DFT results

monoclinic Hf$_2$GeS$_4$Se$_2$ (Cm, No. 8), uniaxial strain ∥ [010]: -1% by B3LYP → computed smallest direct gap 1.653 eV
triclinic Ba$_3$SrSi$_8$O$_8$N$_8$ (P1, No. 1) by r2SCAN meta-GGA (remark: without LO-TO splitting) → top optical phonon 1085 cm-1
tetragonal Cs$_3$Cr$_2$Br$_7$ (I4/mmm, No. 139) by r2SCAN meta-GGA → Curie temperature 400 K, mean field temperature 720 K, Curie Weiss temperature 720 K, magnon bandwidth 182 meV
trigonal Ni$_3$SnTe$_4$ (P$\bar{3}$m1, No. 164) by r2SCAN+rVV10 → volume 21 Å³/atom
monoclinic CuNb$_3$O$_8$ (P2$_1$/c, No. 14) by r2SCAN meta-GGA → highest polar longitudinal frequency 849 cm-1
PtS2Cl2 (C2/m) by SevenNet-l3i5+D3(BJ) (machine-learned potential) (remark: doubtful: it relaxed to a cell whose proportions differ from the given one's by over 8%) → lowest optical phonon at the zone centre (negative if imaginary) 82.18 cm⁻¹
beta-Ni3Sb (Fm-3m) by r2SCAN meta-GGA → computed band gap with spin-orbit coupling 0.00 eV
blue gold (AuIn$_2$) by HSE06 hybrid DFT → volume 24 Å³/atom; vs experimental value: volume 22.91 Å³/atom (diffraction)
monoclinic gallium oxide, H-O pair ($\mathrm{H_{i}}$–$\mathrm{O_{i}}$) by HSE06 hybrid DFT → binding energy (positive if they attract) (H_i(+1) + O_i(+1) → H_i–O_i(+2)) -0.24 eV, binding energy (positive if they attract) (H_i(+1) + O_i(0) → H_i–O_i(+1)) 0.32 eV, binding energy (positive if they attract) (H_i(+1) + O_i(-2) → H_i–O_i(-1)) 1.79 eV
hexagonal TiTaInC (P6$_3$mc, No. 186) by DFT (PBEsol) → volume 15 Å³/atom
trigonal SrPtRhO$_6$ (P312, No. 149) by r2SCAN shifted to the HSE06 gap → refractive index at long wavelengths 3.69, electronic permittivity 13.6, refractive index at 589 nm 2.08, birefringence at long wavelengths 1.291, birefringence at 589 nm 0.463, onset of direct absorption at 1 per μm 0.70 eV
orthorhombic FePd$_2$Se$_2$ (Ibam, No. 72), neutral missing Se atom ($\mathrm{V_{Se}}$), Se-rich by r2SCAN meta-GGA → unrelaxed formation energy 2.29 eV, change of net moment 0.7 μB
Ba2Zn2In (Immm) by r2SCAN meta-GGA (remark: metallic, and in good metals electrons carry most of the heat) → bulk over shear modulus 1.87, longitudinal sound speed 2.90 km/s, transverse sound speed 1.62 km/s, mean sound speed 1.81 km/s, Debye temperature 170 K, minimum lattice thermal conductivity 0.34 W/(m K)
In3Ga5Sb5As3 (Pmm2) by HSE06 hybrid DFT → computed band gap 0.3 eV
Cl8 Ir1 K1 Tl2 (P2/m) by HSE06 hybrid DFT → computed band gap 0.0 eV
YScAu4 (P4/mmm) by r2SCAN meta-GGA → plasma energy 4.4 eV, root mean square Fermi speed 0.66 ×10⁶ m/s, coupling weighted logarithmic mean phonon energy 11 meV, coupling weighted root mean square phonon energy 15 meV, lambda times mean square phonon energy 42 meV², phonon energy below which half of lambda lies 9.5 meV
rhombohedral NaPbSI (R3m, No. 160) by r2SCAN+rVV10 shifted to the HSE06 gap → refractive index at long wavelengths 2.46, electronic permittivity 6.04, refractive index at 589 nm 2.65, birefringence at long wavelengths 0.040, birefringence at 589 nm 0.060, Abbe number 9.6
trigonal PbGe$_8$Si$_3$ (P3m1, No. 156), shear strain of +1.5% between the [1$\bar{1}$00] and [11$\bar{2}$0] directions by MACE-MPA-0 (machine-learned potential) → lowest optical phonon at the zone centre (negative if imaginary) 33.14 cm⁻¹
tetragonal gallium arsenate (I4$_1$md, No. 109) by r2SCAN meta-GGA → volume 10 Å³/atom; vs experimental value: GaAsO4 (P3121): volume 13.61 Å³/atom (173 K, diffraction)
monoclinic C$_5$H$_{10}$Cl$_2$O$_2$ (Cc, No. 9) by r2SCAN+rVV10 shifted to the HSE06 gap → refractive index at 589 nm (at 40° from a) 1.59, refractive index at 589 nm (along b) 1.62, refractive index at 589 nm (at 48° from c) 1.66
HfZn2Al (P4/mmm) by DFT (PBEsol) → density 8.80 g/cm³, energy above competing phases -14 meV/atom, states at Fermi level 0.29 per eV per atom
rhombohedral BaY(BO$_3$)$_2$ (R$\bar{3}$, No. 148) by r2SCAN meta-GGA → plasma frequency 1.01 eV, rms Fermi velocity 0.98 ×10⁵ m/s, resistivity times mean free path 51.2 ×10⁻¹⁶ Ω m², lowest plasma frequency 0.60 eV, highest plasma frequency 1.16 eV, resistivity times mean free path along best axis 39.7 ×10⁻¹⁶ Ω m²
monoclinic CuBSeS (Cc, No. 9), missing Se atom ($\mathrm{V_{Se}}$), optimal growth conditions for forming the defect by r2SCAN with HSE06 band edges → formation energy with Fermi level at valence band top (charge +2) 1.73 eV, formation energy with Fermi level at valence band top (charge +1) 2.54 eV, formation energy with Fermi level at valence band top (charge 0) 2.40 eV, formation energy with Fermi level at valence band top (charge -1) 3.55 eV, formation energy with Fermi level at valence band top (charge -2) 5.33 eV
TiPtS2Se2 (P-3m1), at 4.5 GPa by HSE06+D3(BJ) → density of states within about 0.2 eV of the Fermi level 0.122 states/eV per atom